Q: What does r²SCAN give for Ti$_{2}$RhSe$_{4}$ in C2/m?
A: The maximum ρλ over the transport axes is 27.3 ×10⁻¹⁶ Ω m².

Task: estimate the r2SCAN+rVV10 shifted to the HSE06 gap result for NbClF8 in Pcca.
Answer: direct absorption edge (α = 1 μm⁻¹) 5.67 eV, calculated absorption edge offset above E$_{g}$ 0.12 eV, direct absorption edge (α = 10 μm⁻¹) 6.76 eV, direct absorption coefficient at 589 nm 0.00 per μm and ideal solar cell efficiency for a 0.5 μm thick absorber with direct absorption only 0.0 %

Q: What does r²SCAN give for Sn$_{8}$Co$_{7}$ in P2/m?
A: The stiffness matrix element C$_{46}$ is -7.4 GPa.

Q: What does r2SCAN+rVV10 give for CsP$_{7}$ in Pbcm?
A: The average Cs vibrational frequency ω$_{av}$ is 54 cm-1 and the average P vibrational frequency ω$_{av}$ is 283 cm-1.

Task: estimate the r²SCAN result for MnCu7 in I4/mmm.
Answer: DOS within ~0.4 eV of E$_{F}$ 0.328 states/eV per atom and largest local magnetic moment (spin contribution) 3.943 μ_B

Q: What does r²SCAN give for ordered Zr$_{0.5}$Ti$_{0.5}$O$_{2}$ in Pc (in the unit cell of HfZrO$_{4}$) (remark: without LO-TO splitting)?
A: The highest phonon wavenumber at q = 0 (without LO–TO splitting) is 733 cm-1.
In experiments on unstrained Zr0.5Ti0.5O2 (zirconium titanate, Zr/Ti disordered, Pbcn), the highest zone-centre phonon is 790 cm⁻¹ (powder, Raman spectroscopy).

Q: What does r²SCAN give for CoNiSn2 in P-3m1?
A: The DOS within ~0.2 eV of E$_{F}$ is 0.581 states/eV per atom, the avg. Fermi velocity v$_{F}$ is 5.904 10⁵ m/s, the direction-averaged ω$_{p}$ is 6.096 eV, the intraband plasma frequency ω$_{p}$ (E ∥ ab) is 6.728 eV, the unscreened plasma frequency along c is 4.577 eV and the (ρλ)_avg over directions is 8.739 10⁻¹⁶ Ω m².

Q: What does r2SCAN with HSE06 band edges give for the Sb self-interstitial (Sb$_{i}$) in alpha-AgSbS$_{2}$ in C2/c (remark: further charges may be stable)?
A: The charge-state transition level (+2/+1) referenced to the VBM is 0.91 eV, the charge-state transition level (+2/+1) under the CBM is 1.21 eV, the charge-state transition level (+1/-1) referenced to the VBM is 1.04 eV and the charge-state transition level (+1/-1) under the CBM is 1.08 eV.

Q: What does r2SCAN+rVV10 give for C14H12CoN4 in C2/c?
A: The E(VB) − E(VB−1) in the spin channel of the valence-band maximum is 0.18 eV.

Task: estimate the r²SCAN result for TiCr$_{3}$Cu$_{2}$S$_{8}$ in R-3m.
Answer: average on-site harmonic force constant for copper 96 N/m, average on-site harmonic force constant for chromium 167 N/m, average on-site harmonic force constant for titanium 111 N/m and average on-site harmonic force constant for sulfur 151 N/m

Task: estimate the HSE result for Bi$_{2}$Cd$_{6}$Ti$_{15}$As in Fmmm.
Answer: formation energy -0.1 eV atom⁻¹

Q: What does r2SCAN with spin–orbit coupling give for AgBSe$_{2}$ in C2/c?
A: The σ/τ (undoped, best-conducting axis, 900 K) is 0.0034 ×10¹⁸ per Ω m s, the second-largest eigenvalue of the σ/τ tensor at zero doping and 900 K is 0.0027 ×10¹⁸ per Ω m s and the smallest principal value of intrinsic σ/τ at 900 K is 0.0015 ×10¹⁸ per Ω m s.

Q: What does r2SCAN shifted to the HSE06 gap give for PuPaLi$_{2}$O$_{6}$ in R-3?
A: The long-wavelength refractive index is 2.10, the optical permittivity ε$_{opt}$ is 4.40, the n at 589 nm is 2.16, the long-wavelength Δn is 0.037, the optical birefringence at 589 nm is 0.037 and the V-number is 21.

Task: estimate the r2SCAN+rVV10 result for SnSbTe$_{4}$ in C2/m.
Answer: calculated density 6.66 g cm⁻³

Task: estimate the GGA-PBEsol result for Ni$_{2}$PdSc$_{3}$ in P4/mmm.
Answer: K$_{0}$ 121 GPa

Task: estimate the r²SCAN result for La4AgGa12 in Im-3m.
Answer: G 45.6 GPa, modulus of elasticity 113 GPa, transverse contraction ratio 0.23, calculated density 6.94 g cm⁻³, inverse volume compressibility 70.6 GPa and universal anisotropy index A^U 0.18